First-principles data

cubic CuAl in Pm3̄m, #221 by rSCAN => average volume per atom 12.9 Å³/atom [experimental value: CuAl (C2/m): volume = 14.03 Å³/atom (diffraction)]
YbRhIn2 in Cmcm by DFT (r2SCAN) => average volume per atom 21.7 Å³/atom
rhombohedral Cd₄Zn₃S₆Se in R3m, #160, pressurized to 2 GPa by r2SCAN+D3(BJ) => average volume per atom 22.2 Å³/atom
orthorhombic Ta₆RhPt₅ in Immm, #71 by DFT (r2SCAN) => average volume per atom 16.0 Å³/atom
scheelite-type barium tungsten oxide in I4₁/a, #88 by PET-MAD-S 1.6 (machine-learned potential) => average volume per atom 16.8 Å³/atom
Ta₃AlC₂ MAX phase, +0.5% uniaxial deformation along [0001] by PET-OMAD-S (machine-learned potential) => average volume per atom 13.1 Å³/atom [experimental value: unstrained Ta3AlC2 (P63/mmc): volume = 13.32 Å³/atom (293 K, diffraction)]
Fe9Co17Al6 in Fm-3m by DFT (r2SCAN) => average volume per atom 11.4 Å³/atom
CaCoIrAs2 in I-4m2 by DFT (r2SCAN) => average volume per atom 17.7 Å³/atom
monoclinic Li₂MgI₄ in P2/m, #10 by DFT (r2SCAN) => average volume per atom 30.6 Å³/atom
monoclinic cobalt diphosphide in P2₁/c, #14 by DFT (r2SCAN) => average volume per atom 12.9 Å³/atom
trigonal TiNi₂Si₆ in P3̄m1, #164, biaxial ε∥ = -3%, (0001) plane by DFT (r2SCAN) => average volume per atom 13.5 Å³/atom
orthorhombic Ba₂AgTaO₅ in Cmcm, #63 by DFT (r2SCAN) => average volume per atom 17.3 Å³/atom